Calculated properties

Within PBEsol, BC8 Si (at 6 GPa) (remark: without LO-TO splitting) is found to have a highest Γ-point phonon frequency of 512 1/cm. In the lab, Si (diamond cubic, Fd-3m) at ambient pressure shows a highest zone-centre phonon of 520 cm⁻¹ (single crystal, micro-Raman). InScAl3Sb5 [Imm2] was studied in r²SCAN (remark: without LO-TO splitting), where its highest Γ-point phonon frequency equals 326 1/cm. Within r²SCAN, SrGeOSe$_{2}$ [P2$_{1}$2$_{1}$2$_{1}$, #19] (remark: without LO-TO splitting) is found to have a highest Γ-point phonon frequency of 786 1/cm. Within rVV10, AlSnTe$_{3}$ [P$\bar{3}$1m, #162] (-2% biaxial strain in the (0001) plane) (remark: without LO-TO splitting) is found to have a highest Γ-point phonon frequency of 264 1/cm.